[r2SCAN] tetragonal WPd9Cu2 [P4/mmm]: interband ε2 at 3 eV = 16, interband ε2 at 5 eV = 5.6
[LDA] delafossite CuAlO2 [R-3m], +3% biaxial strain in the (10-10) plane (remark: without LO-TO splitting): highest phonon wavenumber at q = 0 (without LO–TO splitting) = 712 cm⁻¹ [expt.: unstrained CuAlO2 (delafossite, R-3m): highest zone-centre phonon 767 cm⁻¹ (powder, Raman spectroscopy)]